Simulation summary

Formula & Space group & Case & Theory & Remark & Highest Γ-point phonon frequency [cm^-1] & expt. \\
\hline
Li6AsBi & P-6m2 & - & GGA-PBEsol & without LO-TO splitting & 458 & - \\
barysilite Pb8MnSi6O21 & - & - & r²SCAN+U & without LO-TO splitting & 978 & - \\
HfFeIrAl & F-43m & on the lattice of HfFeIrIn & r²SCAN & doubtful: the run may have ended in a false, metastable or unconverged electronic or spin state; without LO-TO splitting & 225 & - \\
In4GeBi2S & I-42m & - & r²SCAN & without LO-TO splitting & 205 & - \\
C15Bi2O15W3 & P-1 & at 1 GPa & r²SCAN+rVV10 & without LO-TO splitting & 2133 & - \\
Bi2Te3 (dibismuth tritelluride) & C2/m & - & r²SCAN+rVV10 & has imaginary modes; without LO-TO splitting & 145 & Bi2Te3 (R-3m): highest zone-centre phonon = 137.6 cm⁻¹ (4 K, Raman scattering) \\
orthorhombic magnesium silicon nitride & Pna21 & -1.2% uniaxial strain along [100] & GGA-PBEsol & without LO-TO splitting & 948 & unstrained MgSiN2 (wurtzite-derived orthorhombic, Pna21): highest zone-centre phonon = 1026 cm⁻¹ (powder, Raman) \\
NiAgCu2 & I-4m2 & - & GGA-PBEsol & without LO-TO splitting & 249 & - \\